Computed values

According to r²SCAN+rVV10, Sr3Y2UP6 (C2/m) (at 600 K) has a lattice thermal conductivity of 4.2 W/(m K), an isotopically pure lattice thermal conductivity of 4.2 W/(m K), a lattice thermal conductivity in 100 nm grains of 2.8 W/(m K), a lattice thermal diffusivity of 2.6 mm²/s, an isochoric heat capacity of 1.61 MJ/(m³ K) and a heat capacity weighted anharmonic linewidth percent of frequency of 1.7.

At the PET-OMat-S (machine-learned potential) level, RuCoNi2 (P-6m2) shows a formation energy of 0.1 eV per atom.

At the PET-OMat-S (machine-learned potential) level, Cu2Co2PtNi (P4/mmm) shows a lowest optical phonon at the zone centre (negative if imaginary) of 84.11 cm⁻¹.

According to r²SCAN, ZrN (P63/mmc) has a volume of 12 Å³ per atom. Experiment gives ZrN (Fm-3m) a volume of 11.99 Å³/atom (diffraction).

According to r²SCAN+rVV10, KZnAsCl6 (P312) has an energy above hull of 65 meV/atom, a cohesive energy of 2.84 eV/atom and a density of 2.70 g/cm³.

According to HSE, LaCO (C2/m) has a theoretical band gap of 4.5 eV.

According to HSE, substitutional praseodymium on the cadmium site (Pr_{Cd}) in Cd4TeSeS2 (I-42m) (remark: 4f levels left out) has a transition level above valence band (+1/0) of 1.57 eV and a transition level below conduction band (+1/0) of 0.02 eV.

At the RPBE level, Sr6Rh(010) (Pnma) (remark: on (010), next to Sr) shows a barrier to splitting adsorbed N2 in RPBE of 1.35 eV, a barrier to splitting gaseous N2 in RPBE of 0.60 eV, an energy of N2's fragments side by side in RPBE of -0.27 eV and a transition-state energy for splitting N2 in RPBE of 0.60 eV.

At the r²SCAN+rVV10 with HSE06 band edges level, the NaF (100)/cubic HfO2 (111) interface shows a valence offset (film less substrate) of -2.39 eV and a conduction offset (film less substrate) of 1.02 eV.

According to r²SCAN, AgScSe2 (R3m) has an energy above hull of 8 meV/atom, a cohesive energy of 4.26 eV/atom and a density of 5.42 g/cm³. When AgScSe2 (orthorhombic, AgErSe2 type, P212121) is measured, the density is 5.33 g/cm³ (X-ray density).

At the r²SCAN level, Nb6V2W (P-1) shows a states at Fermi level with spin-orbit coupling of 0.94 per eV per atom and a cohesive energy with spin-orbit coupling of 6.08 eV/atom.

At the r²SCAN level, ScTi3Rh4 (P4/mmm) (remark: metallic, and in good metals electrons carry most of the heat) shows a bulk over shear modulus of 3.75, a longitudinal sound speed of 5.51 km/s, a transverse sound speed of 2.44 km/s, a mean sound speed of 2.76 km/s, a Debye temperature of 331 K and a minimum lattice thermal conductivity of 0.94 W/(m K).

At the rVV10 level, C4H5NO4Te (P-1) shows a volume of 11 Å³ per atom.

At the DFT-LDA level, Y2ScGe2 (P4/mbm) (remark: doubtful: it includes the strain energy of another functional's geometry) shows a formation energy of -0.9 eV per atom.

At the r²SCAN+rVV10 level, BaCaBi3 (Pnna) shows a formation energy of -0.9 eV per atom.

According to r²SCAN+rVV10 with HSE06 band edges, YH2 (110) on a Sb2S3 (101) substrate (remark: this method failed a lab check: a barrier's change between two metals on one substrate) has an electron barrier of 0.295 eV and a hole barrier of 1.49 eV.